When CdO3Si (P21/c) is measured, the band gap is 5.1 eV (powder, 10 K, synchrotron UV-VUV luminescence excitation edge). When CdO3Si (phase not stated) is measured, the density is 4.928 g/cm³. At the HSE06 level, CdO3Si (R-3c) shows a theoretical E_g^dir of 4.51 eV, a calculated density of 6.86 g/cc and a decomposition energy (negative if stable) of 290 meV atom⁻¹. At the HSE06 level, KNa2BO3 (Pmmn) shows a theoretical E_g^dir of 4.99 eV.